Simulation summary

Formula & Space group & System & measured & Functional & Result \\
\hline
B4 Mn1 Mo3 & Pm & - & - & r²SCAN & DOS(E$_F$) 0.35 per eV per atom \\
Cu2 Mg1 Sb1 Se4 & I$\bar{4}$2m & - & - & r²SCAN+rVV10 & intensity reflection coefficient at 450 nm 31 %; intensity reflection coefficient at 550 nm 31 %; intensity reflection coefficient at 633 nm 30 %; intensity reflection coefficient at 650 nm 29 % \\
CaBi$_2$Ta$_2$O$_9$ (calcium bismuth tantalate) & C2/m & - & CaBi2Ta2O9 (Cmc21): volume 13.21 Å³/atom (diffraction) & r²SCAN+rVV10 & average volume per atom 13 Å³ per atom \\
AlN (10$\bar{1}$0)/InGa$_3$N$_4$ (010) [wurtzite (11-20)] junction & - & - & - & r²SCAN+rVV10 & work of separation (WoS) 2.08 J m⁻²; shortest nearest-neighbour distance across the interface 1.93 Å; interface dipole barrier -0.0458 eV \\
Ru1 Se2 Y4 & Cmcm & - & - & r²SCAN+rVV10 & real part of the dielectric function at 633 nm 3.5; imaginary relative permittivity (2nk) at 633 nm 12 \\
TaRu (101)/TeO$_2$ (101) junction & - & - & - & r²SCAN+rVV10 & shortest nearest-neighbour distance across the interface 1.86 Å; interface dipole barrier 0.29 eV \\
Al4 Mn1 Se8 Zn1 & P$\bar{4}$ & - & - & HSE & ε$_{inf}$ 5.49; refractive index (RI) 2.34; optical anisotropy Δn 0.006; R (below E$_g$) 0.162; electronic dipole polarizability 48.5 Å³ per formula unit \\
Zn2SnSe4 & I-4 & interstitial Se & - & r²SCAN+rVV10 with HSE06 band edges & transition level ε(+/2+) measured from the VBM 0.52 eV; transition level ε(+/2+) measured down from the CBM 1.25 eV; transition level ε(0/+) measured from the VBM 0.53 eV; transition level ε(0/+) measured down from the CBM 1.24 eV \\